According to r2SCAN meta-GGA, rhombohedral BaAgAu4In2 (R-3m) has a total DOS at the Fermi energy calculated with SOC of 0.38 per eV per atom.
At the r²SCAN+rVV10 level, hexagonal SrPt3Bi3 (P6_3/m) shows an ωp of 3.07 eV, a Fermi-surface rms average of vF of 3.60 ×10⁵ m/s, a λ × ρ0 of 20.2 ×10⁻¹⁶ Ω m², an ωp,min of 2.19 eV, a maximum Drude plasma frequency of 4.33 eV and a ρ × λ (best axis) of 10.9 ×10⁻¹⁶ Ω m².
At the r2SCAN meta-GGA level, Al4CO4 (Cmc21) (at 300 K) shows a 3rd-order/2nd-order force ratio in percent for thermal displacements with classical statistics of 14, a % of heat-carrying phonon scattering from 4ph processes of 3 and a percentage of κ_lat carried by phonon coherences of 1.
According to r2SCAN meta-GGA, rhombohedral ScAl2CON (R-3m) has a frequency ω of the strongest infrared-active mode of 633 cm^-1, an intensity of the strongest infrared line of 2827 km/mol, a total intensity of the IR-active modes of 8824 km/mol and an ωLO,max of 833 cm^-1.
According to r2SCAN meta-GGA, monoclinic Rh2GeSb (P2_1/m) has a magnitude of e²qQ/h at the Sb site of 167 MHz and a highest NQR transition frequency for Sb of 44.4 MHz.
According to r2SCAN meta-GGA, tetragonal BaNd2ZnS5 (I4/mcm) (remark: 4f levels left out) has a pressure coefficient of the band gap dE_g/dP of -27.9 meV/GPa, a calculated volume deformation potential of the band gap aV of 1.87 eV, a calculated derivative of the smallest direct gap with respect to ln V of 1.87 eV and a bulk modulus of 67.1 GPa.
According to r2SCAN meta-GGA, tetragonal Y3S4 (I4/mmm) has a small-sphere absorption in water over the 400–700 nm range of 4.3 μm²/μm³ and a small-sphere absorption in water over the 700–1350 nm range of 26 μm²/μm³.
According to r2SCAN meta-GGA, hexagonal Pb2Be4O7 (P6_3mc) (temperature: 300) has a κL along the highest-κ direction at 300 K (r2SCAN, BTE) of 2.11 W/m-K, a κL (avg., isotopically pure, 300 K, r2SCAN-BTE) of 2.08 W/m-K, a four-phonon contribution to the total scattering rate of heat-carrying phonons at 300 K (BTE, r2SCAN) of 21.2 %, a phonon mean free path at 50% cumulative lattice thermal conductivity at 300 K (BTE, r2SCAN) of 2.4 nm, a lattice thermal conductivity along the a axis at 300 K from the Boltzmann transport equation with r2SCAN of 2.11 W/m-K and a lattice thermal conductivity along the b axis at 300 K (BTE, r2SCAN) of 2.11 W/m-K.
According to r2SCAN meta-GGA, tetragonal BaScIn2 (P4/mmm) has a 5p orbital population per Ba atom (occupied states) of 5.9, an occupied Ba 5p band centre relative to EF of -14.25 eV, a 3d orbital population per Sc atom (occupied states) of 1.8, an occupied Sc 3d band centre relative to EF of -1.57 eV, a 5s orbital population per In atom (occupied states) of 1.4 and an occupied In 5s band centre relative to EF of -5.41 eV.
At the r2SCAN meta-GGA level, orthorhombic Ta4Cr3Fe (Pmmm) shows an ε″ (interband, 3 eV) of 26 and an ε″ (interband, 5 eV) of 16.
At the r²SCAN+rVV10 level, the PrCd(100)/Ar(100) interface (remark: this method failed a lab check: work of separation) shows an ideal work of separation of 0.0885 J m-2.
According to HSE06 hybrid DFT, Pd(i) migration in garnet Y3Al5O12 (Ia-3d) (charge state +2) has a 3D migration barrier of 0.97 eV.
According to HSE06 hybrid DFT, cubic HgCd3Se4 (P-43m) has a calculated lowest direct bandgap of 1.06 eV, a calculated band gap with SOC of 0.93 eV and a calculated minimum direct band gap with spin-orbit coupling of 0.93 eV.
At the GGA-PBEsol level, trigonal BaZrV2O8 (P-3m1) (remark: without LO-TO splitting) shows a highest Γ-point phonon frequency of 973 cm^-1.
At the r2SCAN meta-GGA level, monoclinic RhBe16Sn15As32 (P2) shows a net magnetization of 0.00 μ_B/atom.
At the r2SCAN meta-GGA level, orthorhombic InNbTeO5(TeO3) (Pca2_1) shows a C11 of 144 GPa, a C12 of 33.3 GPa, a C13 of 60.6 GPa, a C22 of 121 GPa, a C23 of 32.0 GPa and a C33 of 200 GPa.
At the HSE06 hybrid DFT level, rhombohedral LaScSe2 (R-3m) (fixed YScSe2 cell) shows a mean density of states in a window of roughly ±0.2 eV centred on EF of 0.417 states/eV per atom and a mean Fermi speed of 7.189 10⁵ m/s.
At the r2SCAN meta-GGA level, monoclinic Ca2VO3(AsO4) (Cm) shows a pressure coefficient of the band gap dE_g/dP of 17.4 meV/GPa, a calculated volume deformation potential of the band gap aV of -1.42 eV, a calculated derivative of the smallest direct gap with respect to ln V of -1.57 eV and a bulk modulus of 81.8 GPa.
At the r2SCAN meta-GGA level, xenotime holmium orthophosphate shows a shear modulus G of 70.5 GPa, a Young's modulus of 184 GPa, a negative ratio of transverse to axial strain of 0.31, a density of 6.12 g cm⁻³, a bulk modulus of 155 GPa and an elastic anisotropy index Aᵁ of 3.0. In the lab, HoPO4 (I41/amd) shows a Young's modulus of 170 GPa (polycrystal, 98% dense), a Poisson's ratio of 0.299 (polycrystal, 98% dense) and a bulk modulus of 152 GPa (zircon, single crystal, 300 K, high-pressure single-crystal XRD).
According to r2SCAN meta-GGA, tetragonal CaNi2Ge2 (I4/mmm) has a small-sphere absorption in water over the 400–700 nm range of 22 μm²/μm³ and a small-sphere absorption in water over the 700–1350 nm range of 8.7 μm²/μm³.
At the DFT-LDA level, a (10-10) slab of hexagonal Pd6SnTe2 (P-62m) (12.9 Å thick film) (remark: doubtful: it includes the strain energy of another functional's geometry) shows an E_surf of 1.05 J m-2.
According to r2SCAN meta-GGA, orthorhombic Sc2GaAs (Cmcm) has a formation energy per atom of -1.13 eV per atom.
According to r²SCAN+rVV10, C17H10ClN3O2 (P-1) has a 2p orbital population per C atom (occupied states) of 2.7, an occupied C 2p band centre relative to the VBM of -5.11 eV, a 1s orbital population per H atom (occupied states) of 0.7, an occupied H 1s band centre relative to the VBM of -6.09 eV, a 2p orbital population per O atom (occupied states) of 4.3 and an occupied O 2p band centre relative to the VBM of -4.55 eV.
At the r²SCAN+rVV10 level, monoclinic La4N2Te2S (C2/m) (T/K = 600) shows a κL of 1.8 W/m-K, a lattice thermal conductivity κl in the absence of isotopic disorder of 1.8 W/m-K, a lattice thermal conductivity κL for 100 nm grains of 1.5 W/m-K, a lattice heat diffusivity of 1.2 mm²/s, an isochoric heat capacity per unit volume of 1.53 MJ/(m³ K) and a heat-capacity-weighted anharmonic linewidth-to-frequency ratio in percent of 3.3.
According to r²SCAN with HSE06 band edges, N substituting for O (NO) in orthorhombic SnGeO4 (Cmmm) (4h position, fractional coordinates 0.21, 0, 0.5) (remark: further charges may be stable) has a zero-phonon line for hole capture in charge state -1 of 2.29 eV, a Franck-Condon shift dFC for capture of a hole by a center of charge -1 of 0.94 eV, an average phonon energy for hole capture in charge state -1 of 57 meV, a Huang–Rhys factor (lower bound) for hole capture in the -1 charge state of 16.3, a classical hole capture barrier (q = -1) of 0.49 eV and a luminescence band maximum for radiative capture of a hole by the defect with charge -1 of 1.35 eV.
At the r2SCAN meta-GGA level, orthorhombic RhTaO4 (Cmmm) shows a density of 8.63 g cm⁻³, a signed distance to the hull of all other phases (positive above) of 53 meV atom⁻¹ and a cohesive energy per atom of 6.27 eV per atom.
At the r²SCAN+rVV10 with HSE06 band edges level, Cl substituting for S (ClS) in tetragonal Ba3TiS5 (I4/mcm) (growth environment most conducive to this defect, lattice site 4c (0, 0, 0)) shows a formation energy in the +1 charge state with the Fermi level at the valence band maximum of -1.73 eV and a formation energy in the 0 charge state with the Fermi level at the valence band maximum of 0.38 eV.
According to r²SCAN+U, cubic Ra2MnUO6 (Fm-3m) has a NV (300 K) of 6.9e+20 cm⁻³, a ΔE to next VB (same spin) of 0.00 eV and an energy distance to the opposite-spin VBM of 1.35 eV.
At the r²SCAN with HSE06 band edges level, Mg substituting for Cu (MgCu) in cubic Cu6SnWS8 (F-43m) (growth conditions most conducive to defect formation) (remark: further charges may be stable) shows a defect formation energy with EF halfway between the VBM and CBM of 1.01 eV.
According to r2SCAN meta-GGA, Co2FeSe4 (Cm) has an average QTAIM charge of Co of 0.61 e, an average QTAIM charge of Fe of 0.98 e and an average QTAIM charge of Se of -0.55 e.
According to HSE06 hybrid DFT, tetragonal Ga6P2As3Sb (P-4m2) ((001) biaxial strain, ε = +2%) has a calculated lowest direct band-gap energy E_dir of 1.154 eV, an energy relative to the unstrained structure of 6.874 meV atom⁻¹ and a mean in-plane stress σ∥ (positive = tensile) of 2.341 GPa.
According to r²SCAN + spin-orbit coupling, triclinic C15H13Br4NO4 (P-1) has a spin-orbit-induced spin splitting in the valence band of 0.00 meV, a valence-band spin-splitting coefficient α of 0.00 eV Å, a conduction-electron spin splitting of 0.00 meV and a CB spin-splitting coefficient α of 0.00 eV Å.